We ran HSE06 on FeMnMgO4 (space group P4_122) and found that its calculated minimum direct band gap is 2.18 eV.
When NiAuSb4 (space group P21/c) is calculated with r2SCAN, the bare plasma frequency ωpl is 4.13 eV, the RMS Fermi velocity is 5.45 ×10⁵ m/s, the ρ·λ is 16.9 ×10⁻¹⁶ Ω m², the minimum plasma frequency is 4.05 eV, the ħω_p (max) is 4.27 eV and the ρλ product along the best axis is 15.8 ×10⁻¹⁶ Ω m².
We ran r2SCAN on PdKF6 (space group R-3m) and found that its density of electronic states at εF is 0.48 per eV per atom.
We ran HSE06 on the FeSeO3F(100) surface (space group P2_1/c) (top layer O, then FeO, from the bulk band edges) and found that its surface electron affinity χ is 4.71 eV.
We ran r2SCAN on YPdAg (space group Cmcm) and found that its unscreened Drude plasma energy is 4.31 eV, its unscreened plasma energy (minimum over polarisation directions) is 3.60 eV, its lowest plasmon frequency is 10.00 eV, its plasmonic FOM (−Re ε/Im ε) at 633 nm is 0.66, its solar absorptance at zero transmittance is 38 % and its T_lum (film thickness 10 nm) is 45 %.
When NpScLi2Te4 (space group P2/m) is calculated with r2SCAN+rVV10, the hole eff. mass (b direction) is 0.18 m₀, the hole effective mass at 7° from the a* axis is 1.4 m₀ and the hole effective mass at 7° from the c axis is 6.4 m₀.
When Sc4GeCAs (space group I4mm) is calculated with r2SCAN, the shear modulus of elasticity is 63.0 GPa, the E is 156 GPa, the negative ratio of transverse to axial strain is 0.23, the density is 4.28 g/cm³, the hydrostatic bulk modulus is 97.7 GPa and the elastic anisotropy index Aᵁ is 0.54.
We ran r2SCAN+rVV10 with HSE06 band edges on a Zr dopant on an Y site (Zr_{Y}) in YRbS2 (space group R-3m) (remark: further charges may be stable) and found that its no. of unpaired electrons for defect charge +1 is 0.00 and its no. of unpaired electrons for defect charge 0 is 1.
When LaSrB12 (space group Fm-3m) is calculated with r2SCAN, the density of electronic states at εF is 0.073 per eV per atom.
We ran LDA on PdFeS2 (space group P-6m2) (at 16 GPa) and found that its calculated VBM–CBM gap is 0.00 eV.
We ran r2SCAN+U on Cr2AlYSr2O7 (space group Ima2) and found that its average Sr Bader charge is 1.60 e, its average Y Bader charge is 2.16 e, its average Al Bader charge is 2.54 e, its average Cr Bader charge is 1.36 e and its average O Bader charge is -1.52 e.
We ran r2SCAN+rVV10 with HSE06 band edges on P63/mmc Ti2AlC(0001) on R-3m Bi2Se3(0001) (remark: this method failed a lab check: a barrier's change between two metals on one substrate) and found that its hole Schottky barrier is 0.84 eV.
We ran r2SCAN on Sc6ON2 (space group C2/m) and found that its average QTAIM atomic volume of Sc is 14.2 Å³, its average QTAIM atomic volume of O is 12.7 Å³ and its average QTAIM atomic volume of N is 15.3 Å³.
When ZnRuCoV (space group F-43m) is calculated with r2SCAN, the shortest Co–Zn distance is 2.53 Å, the shortest V–Co distance is 2.53 Å and the shortest V–Ru distance is 2.53 Å.
We ran r2SCAN + spin-orbit coupling on CaLa3Co8P8 (space group P4/mmm) and found that its magnetocrystalline anisotropy K is -0.69 MJ/m³ and its spin part of the magnetisation is 0.11 T.
When CuCsF3 (space group I4/mcm) is calculated with r2SCAN+U, the magnetization M is 0.00 μB/atom.
We ran PET-OMat-S (machine-learned potential) on chalcopyrite magnesium silicon phosphide (+2% [100] uniaxial strain) and found that its atomic volume is 21.3 Å3/atom. When unstrained MgSiP2 (I-42d) is measured, the volume is 20.65 Å³/atom (diffraction).
We ran r2SCAN on Sc on Hf's site next to Sr on Hf's site in monoclinic HfO2 (space group P21/c) (remark: the host may rearrange around Sc_Hf–Sr_Hf(-1)) and found that its (-3/-1) charge transition level above the VBM is 0.86 eV.
When the MnK2S2(130) surface (space group Ibam) (top layer K, then half a plane of S and KS) is calculated with r2SCAN+rVV10, the outward shift δz of outer K atoms with respect to mid-slab is -0.07 Å.
When Tl substituting for Ge in PdGeS (space group Pca21) (1 in 8) is calculated with HSE06, the substitutional energy is 1.69 eV.
When MgPd5Al (space group P4/mmm) is calculated with r2SCAN, the 4d orbital population per Pd atom (occupied states) is 9.5, the palladium 4d band centre (filled states only, Fermi level at zero) is -2.53 eV, the 3p orbital population per Al atom (occupied states) is 1.9 and the aluminum 3p band centre (filled states only, Fermi level at zero) is -3.33 eV.
When V4Ge2C (space group Pbam) is calculated with r2SCAN, the shear modulus of elasticity is 107 GPa, the E is 270 GPa, the negative ratio of transverse to axial strain is 0.26, the density is 6.69 g/cm³, the hydrostatic bulk modulus is 183 GPa and the elastic anisotropy index Aᵁ is 0.44.
When InAl5P2As4 (space group P3m1) is calculated with GW (G0W0@PBE), the calculated minimum direct energy gap is 2.048 eV.
When Ga2BiP (space group I-42d) is calculated with r2SCAN+rVV10, the 4s orbital population per Ga atom (occupied states) is 1.1, the mean energy of the filled gallium 4s states measured from the valence band edge is -7.06 eV, the 4p orbital population per Ga atom (occupied states) is 1.9, the 6s orbital population per Bi atom (occupied states) is 1.5, the mean energy of the filled bismuth 6s states measured from the valence band edge is -11.00 eV and the 6p orbital population per Bi atom (occupied states) is 3.3.